Calculations on SbGaO3 in Cm with MACE-MPA-0 (machine-learned potential) yield a bulk elastic modulus of 66 GPa.
With DFT-PBEsol, we obtain for lithium silver gold oxide (Li₄AgAu₃O₄) in C2/m a bulk elastic modulus of 76 GPa.
With DFT-PBEsol, we obtain for the Ti-V-Mo compound TiV₂Mo₉ in Immm a bulk elastic modulus of 254 GPa.
As measured, Cr2SiO4 (Fddd) has a bulk modulus of 94.7 GPa (thenardite structure, high-pressure structure refinement). Calculations on Cr₂SiO₄ in Fddd with r2SCAN+U yield a bulk elastic modulus of 117 GPa.
With DFT (r2SCAN), we obtain for RbGdO2 in R-3m a bulk elastic modulus of 83 GPa.
Calculations on tantalum nickel phosphide (TaNiP) in Pnma with DFT (r2SCAN) yield a bulk elastic modulus of 248 GPa.
Calculations on cobalt platinum boride (CoPtB₂) in Amm2 with hybrid DFT (HSE06) yield a bulk elastic modulus of 311 GPa.
With DFT (r2SCAN), we obtain for YKSiS₄ in P2₁ a bulk elastic modulus of 27 GPa.
With DFT (LDA), we obtain for Ca₄Cs₄SbPAs₂ in I4mm a bulk elastic modulus of 24 GPa.
Calculations on Cs2SrV4O12 in P4/mmm with DFT (r2SCAN) yield a bulk elastic modulus of 53 GPa.
Calculations on FeIrGa in P-62m with DFT (r2SCAN) yield a bulk elastic modulus of 191 GPa.
Calculations on Sn₂Zn₂S₃Se in Cm with SevenNet-l3i5 (machine-learned potential) (remark: doubtful: it relaxed to a cell whose proportions differ from the given one's by over 8%) yield a bulk elastic modulus of 15 GPa.
With DFT (LDA), we obtain for orthorhombic InS in Pnnm a bulk elastic modulus of 43 GPa.
With WC, we obtain for cesium beryllium arsenide (CsBeAs) in P4/nmm a bulk elastic modulus of 10 GPa.
With DFT (r2SCAN), we obtain for TbNbO4 in C2/c a bulk elastic modulus of 153 GPa.
Calculations on calcium aluminum rhodium oxide (Ca₂AlRhO₅) in Cmc2₁ with DFT (r2SCAN) yield a bulk elastic modulus of 125 GPa.
Calculations on the Y-Ag compound Y₃Ag₂ in I4/mmm with DFT (r2SCAN) yield a bulk elastic modulus of 62 GPa.
With DFT (r2SCAN), we obtain for rhodium palladium silicide (RhPd₃Si₂) in Pmc2₁ a bulk elastic modulus of 194 GPa.
With DFT (r2SCAN), we obtain for the Nb-Pd-Au compound Nb₅Pd₄Au in P4/mmm a bulk elastic modulus of 202 GPa.
Calculations on the Sc-Cu-Zn-Ga compound Sc₄CuZn₂Ga in R-3m with DFT (r2SCAN) yield a bulk elastic modulus of 86 GPa.
Calculations on Cd₂TeSe in P-4m2 with r2SCAN+rVV10 yield a bulk elastic modulus of 48 GPa.
Calculations on Fe2PdAl2B2 in Cmmm with DFT (r2SCAN) yield a bulk elastic modulus of 200 GPa.
Calculations on In₄CaBaAs₂P₂ in P-3m1 with r2SCAN+rVV10 yield a bulk elastic modulus of 55 GPa.
Measurements on YbAl3 (Pm-3m) find a bulk modulus of 91.3 GPa (polycrystal, 295 K, resonant ultrasound spectroscopy). Calculations on the Yb-Al compound YbAl₃ in Pm-3m with DFT-PBEsol yield a bulk elastic modulus of 76 GPa.